{"formula": "CaAlGe", "sg": "P-6m2, no. 187", "xc": "DFT-r2SCAN", "atomic volume [Å^3/atom]": 22.8}
{"formula": "NaZnSb (sodium zinc antimonide)", "sg": "P63/mmc, no. 194", "xc": "r²SCAN+rVV10", "atomic volume [Å^3/atom]": 25.4, "experiment": "NaZnSb (P4/nmm): volume = 24.61 Å³/atom (diffraction)"}
{"formula": "HfZrTiN3", "sg": "I4mm, no. 107", "xc": "DFT-PBEsol", "atomic volume [Å^3/atom]": 10.9}
{"formula": "BaHgO2", "sg": "R-3m", "xc": "DFT (LDA)", "atomic volume [Å^3/atom]": 21.9, "experiment": "BaHgO2 (P6322): volume = 20.59 Å³/atom (diffraction)"}